compound; symmetry; theory; remark; result; experiment
AuPtTi2; No. 65; MACE-MPA-0 (machine-learned potential); without LO-TO splitting; top optical phonon 242 cm-1; -
PbSe; No. 139; rev-vdW-DF2; -; volume 31.2 Å³/atom; PbSe (Fm-3m): volume 28.67 Å³/atom (298 K, diffraction)
Al2Se5; C2/m; r2SCAN + SOC; -; undoped conductivity over relaxation time (900 K) 0.00073 ×10¹⁸ per Ω m s; -
ULi3N3; No. 107; r2SCAN meta-GGA; -; "density 5.89 g/cm³; energy above competing phases 194 meV/atom; cohesive energy 4.47 eV/atom"; -